Laboratory data

Experiments find that La2Sn2O7 (cubic pyrochlore, Fd-3m, Z = 8, powder XRD) has a cell volume V of 1224 Å³.

Experiment gives NbCoTe2 (P21/c, Z = 4, 298 K, diffraction) a cell volume V of 358 Å³.

Experiments find that NaMgF3 (Pnma, 20 atoms per cell, 50 K, diffraction) has a cell volume V of 223 Å³.

Experiments find that CaMg3C4O12 (R32, hexagonal axes, 60 atoms per cell, diffraction) has a cell volume V of 611.8 Å³.

Experiments find that BaCaSiO4 (P63mc, 56 atoms per cell, diffraction) has a cell volume V of 737.8 Å³.

Experiment gives ZrFe2 (cubic, Fd-3m, 24 atoms per cell) a cell volume V of 353.4 Å³.

Experiments find that Zn2VO4 (spinel, Fd-3m, 56 atoms per cell) has a cell volume V of 589.3 Å³.

Experiments find that KSbO3 (cubic, Pn-3, Z = 12) has a cell volume V of 884.7 Å³.

Experiments find that YMgTl (P-62m, 9 atoms per cell, diffraction) has a cell volume V of 224.3 Å³.

Experiment gives VN (cF8, Fm-3m, 8 atoms per cell) a cell volume V of 70.96 Å³.

Experiments find that Sc2TiO5 (alloy, Cmcm, Z = 4, X-ray diffraction) has a cell volume V of 401.3 Å³.

Experiment gives ThGa2 (P6/mmm, 3 atoms per cell, diffraction) a cell volume V of 66.5 Å³.

Experiment gives HoB4 (tetragonal, P4/mbm, 20 atoms per cell) a cell volume V of 201.2 Å³.

Experiments find that Na2Ti2Si2O9 (Pbcn, Z = 4, diffraction) has a cell volume V of 662.1 Å³.

Experiment gives AlTlF4 (I4/mcm, 24 atoms per cell, diffraction) a cell volume V of 338.6 Å³.

Experiment gives C18H16N4O2S (P1, 41 atoms per cell, 150 K, diffraction) a cell volume V of 399.1 Å³.

Experiments find that Be2B (anti-fluorite, Fm-3m, 12 atoms per cell, 298 K) has a cell volume V of 101.4 Å³.

Experiment gives BN (F-43m, Z = 4, X-ray diffraction) a cell volume V of 47.32 Å³.

Experiment gives FeI2 (CdI2 type (C6), P-3m1, Z = 1) a cell volume V of 96.03 Å³.

Experiments find that SbAs3S4F6 (Pbcm, 56 atoms per cell, diffraction) has a cell volume V of 1177 Å³.

Experiments find that Co2SiO4 (Pnma, 28 atoms per cell, 300 K, diffraction) has a cell volume V of 295.7 Å³.

Experiments find that Au (face-centered cubic, Fm-3m, 4 atoms per cell, 293 K, printed as angstrom, possibly old kX scale) has a cell volume V of 67.42 Å³.

Experiments find that ZnP2H20C4N4O6 (P21/c, 74 atoms per cell, 293 K, diffraction) has a cell volume V of 618.3 Å³.

Experiment gives ZrGeTe (tetragonal ZrSiS-type (PbFCl-type), P4/nmm, Z = 2, single crystal, 300 K, single-crystal X-ray diffraction) a cell volume V of 128.3 Å³.